rutile-type RuO2, +3% biaxial strain in (001), no Poisson relaxation
functional: MACE-MPA-0 (machine-learned potential)
strain energy: 26.98 meV atom⁻¹
mean in-plane normal stress in the tension-positive convention: 12.55 GPa

W2Al3 (I4/mmm)
functional: r²SCAN
lowest zone-center optical phonon frequency (negative if imaginary): 111.8 cm-1

CaBr2 (Pnnm), at the lattice parameters of CaCl2
functional: GGA-PBEsol
nearest-neighbor distance averaged over all atoms: 2.773 Å
mean distance d_avg of the 3 nearest atoms from the Br site: 2.778 Å

SrCaSn (Pnma)
functional: a learned potential, quasi-harmonic to first order, on a structure that the potential relaxed and DFT didn't
direction-averaged linear CTE at 300 K (MLIP): 16.7 ppm/K
thermodynamic Grüneisen parameter at 300 K computed with a machine-learned interatomic potential: 1.40
MLIP-predicted isochoric thermal pressure coefficient at 300 K: 1.64 MPa/K
a-axis CTE at 300 K (MLIP): 17.6 ppm/K
MLIP-predicted axial thermal expansion coefficient αb at 300 K: 18.6 ppm/K
MLIP-predicted c-axis CTE at 300 K: 13.8 ppm/K

SmCu2O4 (C2/c)
functional: r²SCAN
formation energy from the elements: -1.9 eV per atom

Ir2CuAl (P3m1)
functional: GGA-PBEsol
calculated band gap: 0.0 eV

RbCu2P (R-3m)
functional: HSE
formation energy from the elements: -0.3 eV per atom

RbFe2Cl2F5 (Cmcm)
functional: r2SCAN+rVV10
mass per unit volume: 3.38 g/cm^3
E_coh per atom: 4.11 eV per atom

ordered Ta0.5Nb0.5Ru (P4/mmm)
functional: r2SCAN+rVV10
mean atomic volume: 16 A^3/atom

LuTaO4 (I-4m2), at the lattice parameters of ScTaO4
functional: DFT-LDA
C11: 520.5 GPa
C12: 140.9 GPa
C13: 179.6 GPa
C33: 237.4 GPa
C44: -1.18 GPa

Ba2VO4 (I4/mmm)
functional: r2SCAN+U+rVV10
mean atomic volume: 15 A^3/atom

ordered Ge0.5Si0.5C (P-4m2), uniaxially strained by +1% along [001], zero transverse strain
functional: vdW-DF-cx
calculated band gap: 1.4 eV

Mo2NP (P-6m2)
functional: r²SCAN
mean atomic volume: 12 A^3/atom

Li2CN2 (I4/mmm), uniaxially strained by +2% along [001], zero transverse strain
functional: GGA-PBEsol
nearest-neighbor distance averaged over all atoms: 1.572 Å
min. Li–1NN distance: 2.075 Å
largest Li–ligand distance in the first coordination shell: 2.075 Å

Fe5O6F2 (Imm2)
functional: r²SCAN
mass per unit volume: 4.62 g/cm^3
energy relative to competing phases: 93 meV atom⁻¹
E_coh per atom: 5.00 eV per atom

Li2TaNbO6 (R3)
functional: DFT-LDA
mean atomic volume: 10 A^3/atom

LiMgHf2Ge2 (111) (P-4m2)
functional: GGA-PBE
electron work function: 4.1 eV

Yb2TlPb2 (Cmmm)
functional: r²SCAN
formation energy from the elements: -0.5 eV per atom

Ce2PtAs2 (P63/mmc)
functional: r²SCAN
mean atomic volume: 25 A^3/atom

Na2ZrBr6 (P-31m)
functional: the Bethe-Salpeter equation (on r2SCAN's bands)
BSE binding energy of the lowest singlet exciton: 1.489 eV
energy separation from S1 to the first bright excitonic state: 380 meV
total oscillator strength f_tot of the first bright exciton: 0.18 per nm³
lowest bright exciton oscillator strength for optimally polarised light: 0.5 per nm³
singlet–triplet energy gap ΔEST: 141.7 meV

hcp Y (P63/mmc)
functional: AM05
density of electronic states g(E) within roughly 0.2 eV on either side of the Fermi level: 1.940 states/eV per atom
mean Fermi speed: 2.660 10⁵ m/s

B1 MgO, sheared by +3% between the [110] and [001] axes
functional: DFT-LDA
calculated smallest direct gap: 4.500 eV
experiment: unstrained MgO (rock-salt, Fm-3m): band gap 7.8 eV (approximate)

CaSi2 (I41/amd)
functional: PET-OMAD-S (machine-learned potential)
mean atomic volume: 20 A^3/atom
experiment: CaSi2 (P-3m1): volume 22.25 Å³/atom (diffraction)

antiperovskite MgNi3C
functional: r²SCAN
formation energy from the elements: -0.1 eV per atom

RbZn4SbAs2 (P4mm)
functional: r²SCAN
mean atomic volume: 24 A^3/atom

KInTe2 (I4/mcm)
functional: GGA-PBE
mean atomic volume: 36 A^3/atom
experiment: volume 33.78 Å³/atom (296 K, diffraction)

LiMgAgHg (F-43m)
functional: PBEsol with the coupling to phonons
electronic specific heat coefficient γ: 3.94 mJ/(mol K²)

hexagonal diamond Si (P63/mmc)
functional: GGA-PBE
mean atomic volume: 21 A^3/atom
experiment: Si (Fd-3m): volume 20.02 Å³/atom (diffraction)

rocksalt PdH
functional: GGA-PBEsol
ξ0 (clean limit): 8 nm
λ × mean-squared phonon energy: 1747 meV²
relative width of the superconducting gap distribution on the Fermi surface: 36 %
λL (clean limit): 49 nm
logarithmically averaged phonon energy ħω_log: 23.0 meV

SnBiInTe4 (R3m), two-dimensional (2D) nanosheet, 2-layer stack
functional: rev-vdW-DF2
cleavage energy: 0.3 J/m2

NaCuH3 (Pm-3m)
functional: GGA-PBEsol
logarithmically averaged phonon energy ħω_log: 85.6 meV
λL (clean limit): 39 nm
ξ0 (clean limit): 290 nm
relative width of the superconducting gap distribution on the Fermi surface: 21 %
λ × mean-squared phonon energy: 4629 meV²

rhombohedral GeTe
functional: PBEsol+SOC
remark: doubtful: it includes the strain energy of another functional's geometry
formation energy from the elements: -0.1 eV per atom
experiment: formation enthalpy -33.5 kJ/mol